First-principles data

Task: estimate the r²SCAN result for CoIrTi<sub>4</sub> [C2/m].
Answer: net magnetic moment 0.1 μB/atom

In experiments on Ga5Mn2 (P4/mbm), the saturation moment per atom is 0.3871 μB (magnetisation measurement).
Q: What does GGA-PBEsol give for Ga<sub>5</sub>Mn<sub>2</sub> [P4/mbm]?
A: The net magnetic moment is 0.6 μB/atom.

Q: What does r²SCAN give for H<sub>5</sub>PuTh [P4/mmm]?
A: The net magnetic moment is 0.0 μB/atom.

Q: What does r²SCAN give for LaRuSi [P4/nmm]?
A: The net magnetic moment is 0.0 μB/atom.